Simulation summary

Q: What does hybrid DFT (HSE06) give for tetragonal ZnPd3Sr2Sb4 [#115]?
A: The calculated band gap is 0.0 eV.

Q: What does hybrid DFT (HSE06) give for Ti2SnZrS8 [P3m1]?
A: The calculated band gap is 1.1 eV.

Task: estimate the DFT (LDA) result for cubic spinel Zn2GeO4.
Answer: calculated band gap 1.5 eV
Experimentally, Zn2GeO4 (R-3) has a band gap of 4.9 eV (300 K).

Task: estimate the HISS result for the (100) surface plane of orthorhombic SrAs [#71] (film thickness 6.9 Å).
Answer: calculated band gap 0.4 eV

Q: What does DFT (r2SCAN) give for orthorhombic Cu2Ca3Sb3 [#63]?
A: The calculated band gap is 0.0 eV.

Task: estimate the HSEsol result for monoclinic Cu2GeS3.
Answer: calculated band gap 1.1 eV
Measurements on it find a band gap of 1.65 eV (powder, 295 K, quantum-efficiency edge).

Q: What does hybrid DFT (HSE06) give for monoclinic BaTeCl6 [#12]?
A: The calculated band gap is 2.7 eV.

Task: estimate the DFT (r2SCAN) result for monoclinic Ga3Ca2Li [#8].
Answer: calculated band gap 0.0 eV

Task: estimate the hybrid DFT (HSE06) result for Ba2Mg2Sb3 [C2/m].
Answer: calculated band gap 0.7 eV

Q: What does HISS give for hexagonal ZrS2 [#186] (+3% [11-20] uniaxial strain, lateral dimensions fixed)?
A: The calculated band gap is 2.3 eV.
In experiments on unstrained ZrS2 (1T, P-3m1), the band gap is 1.68 eV.

Q: What does hybrid DFT (HSE06) give for tetragonal ZnRu4La2Ge3 [#115]?
A: The calculated band gap is 0.0 eV.

Q: What does vdW-DF-C09 give for monoclinic Ni2Pt3Co2 [#8]?
A: The calculated band gap is 0.0 eV.

Task: estimate the hybrid DFT (HSE06) result for cubic GeO2 [#217].
Answer: calculated band gap 5.8 eV
Experimentally, GeO2 (rutile, P42/mnm) has a band gap of 4.68 eV (10 K, optical absorption).

Task: estimate the DFT (r2SCAN) result for Au2InAl [P21/m].
Answer: calculated band gap 0.0 eV

Q: What does HISS give for rhombohedral TiCoO3 [#148] (using the r2SCAN+U-optimized structure)?
A: The calculated band gap is 4.7 eV.
As measured, it has a band gap of 2.2 eV.

Task: estimate the hybrid DFT (HSE06) result for Ca2ZrTiGe2O10 [P-1].
Answer: calculated band gap 4.9 eV

Q: What does evGW0@r²SCAN give for monoclinic Al2Ga3As3P2 [#8] (under +2.25% shear between [001] and [010])?
A: The calculated band gap is 1.9 eV.

Q: What does DFT (r2SCAN) give for tetragonal Hf4SiAs [#124]?
A: The calculated band gap is 0.0 eV.

Q: What does MS-B86bl give for the (010) surface plane of monoclinic Zr8CN2 [#12] (film thickness 7.7 Å)?
A: The calculated band gap is 0.0 eV.

Q: What does G0W0 with spin-orbit coupling give for tetragonal SiTe2 [#122]?
A: The calculated band gap is 1.4 eV.

Task: estimate the hybrid DFT (HSE06) result for CeCu3Cl8 [C2/m].
Answer: calculated band gap 0.0 eV

Task: estimate the r²SCAN+rVV10 result for InCl3 [P63/mmc].
Answer: calculated band gap 3.4 eV

Q: What does r²SCAN+rVV10 give for orthorhombic AgYSrTe3 [#62]?
A: The calculated band gap is 1.1 eV.

Q: What does BLYP give for rhombohedral S [R-3] (remark: it relaxed far from the starting structure)?
A: The calculated band gap is 2.7 eV.
In the lab, S (Fddd) shows a band gap of 2.6 eV (300 K).